DFT results

According to r2SCAN+rVV10, Ag4P3 in P21/m has a cell volume per atom of 18.2 Å3/atom. At the r²SCAN level, Cu4SbP10 in R3m shows a cell volume per atom of 18.0 Å3/atom. According to GGA-PBEsol, ordered MgSe0.25Te0.75 in Pmn21 has a cell volume per atom of 31.4 Å3/atom. At the r2SCANh level, Cu16B15AsSe16S16 in P1 shows a cell volume per atom of 15.7 Å3/atom. According to r²SCAN, RbCuU2V2O12 in P21/c has a cell volume per atom of 18.7 Å3/atom. At the LDA level, Bi4As2S3 in P-3m1 shows a cell volume per atom of 25.2 Å3/atom. According to PET-OMat-S (machine-learned potential), BaPdP in P-6m2 has a cell volume per atom of 24.9 Å3/atom. According to r2SCAN+rVV10, Hf2TeO6 in P21/c has a cell volume per atom of 12.4 Å3/atom. At the r2SCAN+rVV10 level, C10H15N3O2 in P2/c shows a cell volume per atom of 8.3 Å3/atom. According to r2SCAN+rVV10, HfS2 in P63/mmc has a cell volume per atom of 24.5 Å3/atom. According to r²SCAN, double perovskite Sr2CaWO6 in P21/c has a cell volume per atom of 13.9 Å3/atom. Measurements on it find a volume of 13.84 Å³/atom (293 K, diffraction). According to MACE-MPA-0 (machine-learned potential), CrRhNi6 in Fmmm has a cell volume per atom of 11.6 Å3/atom.